Simulation summary

r2SCAN+U predicts that NaNi(SO4)F [C2/c] has a heat capacity C_v at 50 K of 26.4 J/(mol K), a heat capacity C_v at 100 K of 65.6 J/(mol K), a heat capacity C_v at 200 K of 113.6 J/(mol K), a heat capacity C_v at 298 K of 140.0 J/(mol K), a heat capacity C_v at 600 K of 176.8 J/(mol K) and a heat capacity C_v at 1000 K of 190.4 J/(mol K).
r²SCAN gives SrPt2ZnIn [I-4m2] a distance to the convex hull of 54 meV per atom, a cohesive energy of 4.17 eV atom⁻¹, a density of states at the Fermi energy of 0.39 per eV per atom, a bare linear specific-heat coefficient γ_b of 4.60 mJ/(mol K²), a density ρ of 10.2 g/cc and a heat of formation with spin-orbit effects included of -0.732 eV atom⁻¹.
r²SCAN gives Mg2Ni2Zn [Immm] a distance to the convex hull of 54 meV per atom, a cohesive energy of 3.00 eV atom⁻¹, a density of states at the Fermi energy of 0.43 per eV per atom, a bare linear specific-heat coefficient γ_b of 5.05 mJ/(mol K²) and a density ρ of 5.17 g/cc.
PBEsol+DMFT predicts that SrMoO3 (strontium molybdenum trioxide) [Imma] (uniaxial strain ε = +1.5% along [001]) has a γ_el of 6.150 mJ/(mol K²). Experimentally, SrMoO3 (Imma) has a Sommerfeld coefficient of 7.9 mJ/(mol K²) (roughly, from the heat capacity, on single crystals).
PBEsol+DMFT gives Na2MoBr6 [R-3] (-1.5% uniaxial strain along [11-20]) a γ_el of 110.97 mJ/(mol K²).
PBEsol+DMFT gives the (0 0 1) face of Ir2Co [I4/mmm] (film 10.9 angstroms in thickness) a γ_el of 16.137 mJ/(mol K²).
PBEsol+DMFT predicts that LaFe2Ge [P63/mmc] has a γ_el of 86.20 mJ/(mol K²).
r2SCAN+rVV10 predicts that SrAuBi2 [Cmcm] has a distance to the convex hull of 92 meV per atom, a cohesive energy of 3.24 eV atom⁻¹, a density of states at the Fermi energy of 0.31 per eV per atom, a bare linear specific-heat coefficient γ_b of 2.88 mJ/(mol K²), a density ρ of 9.66 g/cc and a heat of formation with spin-orbit effects included of -0.512 eV atom⁻¹.
r²SCAN gives YbRuRhGe2 [I-4m2] a distance to the convex hull of 0.0 meV per atom, a cohesive energy of 5.09 eV atom⁻¹, a density of states at the Fermi energy of 0.81 per eV per atom, a bare linear specific-heat coefficient γ_b of 9.55 mJ/(mol K²), a density ρ of 9.86 g/cc and a heat of formation with spin-orbit effects included of -0.791 eV atom⁻¹.
r²SCAN predicts that NaH (sodium hydride) [Fm-3m] has a lattice vibrational entropy at 50 K of 2.4 J/(mol K), a lattice vibrational entropy at 100 K of 10.6 J/(mol K), a lattice vibrational entropy at 200 K of 25.2 J/(mol K), a lattice vibrational entropy at 298 K of 37.2 J/(mol K), a lattice vibrational entropy at 600 K of 64.6 J/(mol K) and a lattice vibrational entropy at 1000 K of 88.2 J/(mol K). In experiments on NaH (Fm-3m), the standard entropy is 40.02 J/(mol K) (298 K).
PBEsol gives Mg4AsPN6 [Cm] an average electronic part of the relative permittivity of 4.509, an isotropically averaged linear thermal expansion coefficient (TEC) at 300 K of 4.401 ×10⁻⁶ K⁻¹, a mean Gruneisen parameter ⟨γ⟩ (300 K) of 0.776, a constant-pressure heat capacity (Cp) at 300 K of 201.5 J/(mol K), a S_298.15 of 162.8 J/(mol K) and a directionally averaged long-wavelength refractive index of 2.123.
r²SCAN gives Nb4SnSiC2 [P-6m2] a distance to the convex hull of 85 meV per atom, a cohesive energy of 6.65 eV atom⁻¹, a density of states at the Fermi energy of 0.51 per eV per atom, a bare linear specific-heat coefficient γ_b of 9.68 mJ/(mol K²), a density ρ of 7.56 g/cc and a heat of formation with spin-orbit effects included of -0.543 eV atom⁻¹.
PBEsol+DMFT gives NbW [Fd-3m] (-3% uniaxial strain along [001]) a γ_el of 3.160 mJ/(mol K²).
r²SCAN predicts that La2ZrO5 [Pnma] has a heat capacity C_v at 50 K of 32.8 J/(mol K), a heat capacity C_v at 100 K of 78.4 J/(mol K), a heat capacity C_v at 200 K of 138.4 J/(mol K), a heat capacity C_v at 298 K of 164.8 J/(mol K), a heat capacity C_v at 600 K of 189.6 J/(mol K) and a heat capacity C_v at 1000 K of 196.0 J/(mol K).
r²SCAN gives Mg3In [P63/mmc] a distance to the convex hull of 0.0 meV per atom, a cohesive energy of 1.99 eV atom⁻¹, a density of states at the Fermi energy of 0.43 per eV per atom, a bare linear specific-heat coefficient γ_b of 4.04 mJ/(mol K²) and a density ρ of 3.51 g/cc.
r²SCAN gives Y6PtCu2 [Immm] a distance to the convex hull of 55 meV per atom, a cohesive energy of 4.63 eV atom⁻¹, a density of states at the Fermi energy of 0.86 per eV per atom, a bare linear specific-heat coefficient γ_b of 18.18 mJ/(mol K²), a density ρ of 6.37 g/cc and a heat of formation with spin-orbit effects included of -0.386 eV atom⁻¹.
PBEsol+DMFT predicts that TiO [P-62m] has a γ_el of 0.528 mJ/(mol K²).
r²SCAN predicts that non-crystalline Fe69Si15B11W5 (remark: a learned potential made the glass) has a vibrational entropy at 300 K of 3.15 k_B per atom and a zero-point energy (ZPE) of 46.1 meV per atom.
r²SCAN predicts that Ti12PtIn3 [P4/mmm] has a distance to the convex hull of 43 meV per atom, a cohesive energy of 4.60 eV atom⁻¹, a density of states at the Fermi energy of 0.50 per eV per atom, a bare linear specific-heat coefficient γ_b of 18.9 mJ/(mol K²), a density ρ of 6.39 g/cc and a heat of formation with spin-orbit effects included of -0.282 eV atom⁻¹.
r²SCAN gives V9S8 [P1] a heat capacity C_v at 50 K of 46 J/(mol K), a heat capacity C_v at 100 K of 173 J/(mol K), a heat capacity C_v at 200 K of 323 J/(mol K), a heat capacity C_v at 298 K of 372 J/(mol K), a heat capacity C_v at 600 K of 410 J/(mol K) and a heat capacity C_v at 1000 K of 418 J/(mol K).
r²SCAN gives FeCoPt [Imm2] a distance to the convex hull of 65 meV per atom, a cohesive energy of 5.23 eV atom⁻¹, a density of states at the Fermi energy of 0.45 per eV per atom, a bare linear specific-heat coefficient γ_b of 3.18 mJ/(mol K²), a density ρ of 13.22 g/cc and a heat of formation with spin-orbit effects included of -0.193 eV atom⁻¹.
PBEsol+DMFT predicts that ordered ZrTa0.5Nb0.5Ge [Immm] (ε_biax = -2.4% in the (001) plane) has a γ_el of 3.129 mJ/(mol K²).
r²SCAN gives ScNi2P2 [P-3m1] a distance to the convex hull of 36 meV per atom, a cohesive energy of 5.00 eV atom⁻¹, a density of states at the Fermi energy of 0.84 per eV per atom, a bare linear specific-heat coefficient γ_b of 9.90 mJ/(mol K²) and a density ρ of 5.20 g/cc.
PBEsol+DMFT predicts that the (110) surface of WMn2Ga [P4/mmm] (6.3 Å film) has a γ_el of 39.368 mJ/(mol K²).
r²SCAN predicts that Ti4TaIn3 [I4/mmm] has a distance to the convex hull of 17 meV per atom, a cohesive energy of 4.44 eV atom⁻¹, a density of states at the Fermi energy of 0.42 per eV per atom, a bare linear specific-heat coefficient γ_b of 7.92 mJ/(mol K²), a density ρ of 8.08 g/cc and a heat of formation with spin-orbit effects included of -0.207 eV atom⁻¹.
r²SCAN predicts that RuPd3As2 [Ibam] has a distance to the convex hull of 0.0 meV per atom, a cohesive energy of 4.42 eV atom⁻¹, a density of states at the Fermi energy of 0.13 per eV per atom, a bare linear specific-heat coefficient γ_b of 1.92 mJ/(mol K²) and a density ρ of 9.93 g/cc.
r²SCAN gives Zr0.77Ti0.16B0.07 amorphous alloy (remark: a learned potential made the glass; some cells are partly ordered) a vibrational entropy at 300 K of 4.43 k_B per atom and a zero-point energy (ZPE) of 29.5 meV per atom.
PBEsol+DMFT predicts that Hf3RhAu2Al3 [P-62m] has a γ_el of 8.919 mJ/(mol K²).
PBEsol+DMFT predicts that ScPd4ZnGa2 [P4/mmm] has a γ_el of 8.024 mJ/(mol K²).
r²SCAN gives Pa2CHTe2 [Ibam] a distance to the convex hull of 13 meV per atom, a cohesive energy of 5.40 eV atom⁻¹, a density of states at the Fermi energy of 0.49 per eV per atom, a bare linear specific-heat coefficient γ_b of 6.96 mJ/(mol K²), a density ρ of 9.71 g/cc and a heat of formation with spin-orbit effects included of -0.872 eV atom⁻¹.
PBEsol+DMFT predicts that Sc3Hf3MnSe2 [P-62m] has a γ_el of 29.124 mJ/(mol K²).
r2SCAN+rVV10 predicts that Y6PdTe2 [P-62m] has a distance to the convex hull of 22 meV per atom, a cohesive energy of 4.86 eV atom⁻¹, a density of states at the Fermi energy of 0.84 per eV per atom, a bare linear specific-heat coefficient γ_b of 17.82 mJ/(mol K²), a density ρ of 6.12 g/cc and a heat of formation with spin-orbit effects included of -0.907 eV atom⁻¹.